We ran DFT (LDA) on trigonal Sn5C in P3m1 (remark: without LO-TO splitting) and found that its ω_max(Γ) is 536 1/cm.
We ran HSE06+SOC on p-type carriers in tetragonal Zn4TeSe2S in I-42m and found that its S at carrier concentration 1e+18 cm⁻³ and T = 900 K is 669 μV/K, its S at carrier concentration 1e+19 cm⁻³ and T = 900 K is 472 μV/K, its S at carrier concentration 1e+20 cm⁻³ and T = 900 K is 282 μV/K and its S at carrier concentration 1e+21 cm⁻³ and T = 900 K is 125 μV/K.
We ran hybrid DFT (HSE06) on an iodine-on-selenium substitution in pyrite-type RuSe2 and found that its ε(+/0) − E_v is 1.25 eV and its E_c − ε(+/0) is 0.01 eV.
When Sr2AlNbO6 in Fm-3m is calculated with optB88-vdW, the ΔE_f is -3.54 eV/atom.
When a missing sulfur atom in monoclinic AgAlSeS in Cc is calculated with r2SCAN with HSE06 band edges, the ε(2+/0) − E_v is 0.79 eV, the E_c − ε(2+/0) is 1.89 eV, the ε(0/-) − E_v is 2.32 eV and the E_c − ε(0/-) is 0.36 eV.
We ran r2SCAN+rVV10 on CsCeNiS3 in Cmcm and found that its density of states effective mass for electrons is 8.7 mₑ, its electron effective density of states (Nc) at room temperature is 6.5e+20 cm⁻³, its gap to the next-higher conduction band in the same spin channel is 0.00 eV, its hole effective mass m_h* is 8.0 mₑ, its hole density-of-states effective mass is 10 mₑ and its N_V (300 K) is 7.9e+20 cm⁻³.
We ran DFT (r2SCAN) on SrCeN2 in R-3m and found that its atomic volume is 17.2 Å3/atom. As measured, it has a volume of 17.00 Å³/atom (diffraction).
When a LaYO3/PbZrO3 heterostructure, (001) orientation, at the in-plane lattice constant of BaSnO3 is calculated with a dielectric-dependent hybrid+SOC, the VBM of LaYO3 relative to PbZrO3 is -0.787 eV, the theoretical E_g(LaYO3) is 6.851 eV and the theoretical E_g(PbZrO3) is 3.521 eV.
We ran r2SCAN with HSE06 band edges on a zinc-on-antimony antisite defect in monoclinic Li3Zn2SbO6 in C2/m (growth conditions most conducive to defect formation) (remark: further charges may be stable) and found that its formation energy at the VBM for charge state -2 is 6.55 eV and its formation energy at the VBM for charge state -3 is 8.76 eV.
When tetragonal BeZnSi2P4 in I-4 is calculated with r2SCAN shifted to the HSE06 gap, the theoretical energy difference ΔE (absorption onset minus band gap) is 0.97 eV, the direct absorption onset at α = 10 μm⁻¹ is 3.59 eV, the direct absorption coefficient at 589 nm is 0.069 per μm and the ideal solar cell efficiency for a 0.5 μm thick absorber with direct absorption only is 6.7 %.
We ran r2SCAN+rVV10 shifted to the HSE06 gap on PbSnBr4 in P2/m and found that its refractive index in the long-wavelength limit is 2.26, its high-frequency dielectric constant is 5.09, its 589 nm refractive index is 2.39, its Δn(λ → ∞) is 0.080, its Δn(589 nm) is 0.089 and its Abbe coefficient is 12.
We ran r2SCAN with HSE06 band edges on interstitial oxygen in sillimanite (Al2SiO5) (growth conditions most conducive to defect formation) and found that its formation energy at the VBM for charge state +1 is 1.90 eV, its formation energy at the VBM for charge state 0 is 3.54 eV, its formation energy at the VBM for charge state -1 is 6.42 eV and its formation energy at the VBM for charge state -2 is 9.94 eV.
We ran r2SCAN with HSE06 band edges on Ca vacancy in Ca6HfO8 in Fm-3m and found that its spectral width of the emission at room temperature (e⁻ capture, initial q = -1) is 0.65 eV.
We ran r2SCAN+U on triclinic Pb8Fe3F24 in P-1 and found that its shear elastic modulus is 24.8 GPa, its Young's modulus is 63.9 GPa, its Poisson coefficient is 0.29, its crystal density is 7.43 g/cc, its bulk modulus of elasticity is 49.0 GPa and its elastic anisotropy (universal index) is 0.78.
We ran r2SCAN+rVV10 and r2SCAN on rhombohedral CrZr6I12 in R-3 and found that its frequency of the strongest IR mode is 371 1/cm, its I_IR of the strongest band is 1983 km/mol, its IR intensity summed over all modes is 4239 km/mol and its highest LO frequency of the IR-active modes is 388 1/cm.
When orthorhombic Li3AgBr4 in Pmn2_1 is calculated with r2SCAN+rVV10, the energy above the convex hull is 28 meV atom⁻¹, the cohesive energy E_c is 3.13 eV/atom and the crystal density is 3.64 g/cc.
When tetragonal Sr2Pd4GeSi3 in P-4m2 is calculated with DFT (r2SCAN), the strontium electric field gradient (V_zz) is 1.63 ×10²¹ V/m², the η of the EFG at Sr is 0.25, the Sr NQCC (absolute value) is 12.0 MHz, the maximum strontium nuclear quadrupole resonance (NQR) frequency is 1.99 MHz, the germanium electric field gradient (V_zz) is -10.9 ×10²¹ V/m² and the η of the EFG at Ge is 0.00.
When Ga4Se3STe2 in Cm is calculated with DFT (r2SCAN), the ΔE_f is -0.64 eV/atom.
We ran DFT (r2SCAN) on Sc3Al3C2O5 in P63/mmc and found that its density of states effective mass for electrons is 1.9 mₑ, its electron effective density of states (Nc) at room temperature is 6.7e+19 cm⁻³, its energy distance from the lowest conduction band to the next is 0.00 eV, its hole effective mass m_h* is 0.58 mₑ, its hole density-of-states effective mass is 1.6 mₑ and its N_V (300 K) is 5.2e+19 cm⁻³.
When orthorhombic ordered Mg0.5Zn1.5Ir in Cmmm is calculated with DFT (r2SCAN), the imaginary dielectric function ε_2 (interband only) at 0.5 eV is 9.8, the imaginary dielectric function ε_2 (interband only) at 0.75 eV is 22, the imaginary dielectric function ε_2 (interband only) at 1 eV is 21, the imaginary dielectric function ε_2 (interband only) at 1.25 eV is 27, the imaginary dielectric function ε_2 (interband only) at 1.5 eV is 21 and the imaginary dielectric function ε_2 (interband only) at 2 eV is 16.
When YTeO3(NO3) in Cmce is calculated with r2SCAN+rVV10 and r2SCAN, the Frohlich constant for electrons is 7.79, the Fröhlich α (holes) is 5.54 and the effective longitudinal optical phonon frequency is 57 meV.
When monoclinic CsRb2Ir3O6 in Cm is calculated with DFT (PBEsol), the ΔE_f is -0.86 eV/atom.
We ran hybrid DFT (HSE06) on cubic Ba4As2Se in Fd-3m and found that its atomic volume is 45.6 Å3/atom.
We ran CHGNet 0.3.0 (machine-learned potential) on tetragonal FeCo2Sb in I4/mmm (under biaxial strain of -1.5% in the (001) plane) and found that its E(ε) − E(0) is 0.838 meV atom⁻¹ and its average in-plane stress (σ_xx + σ_yy)/2 (tensile > 0) is -0.399 GPa.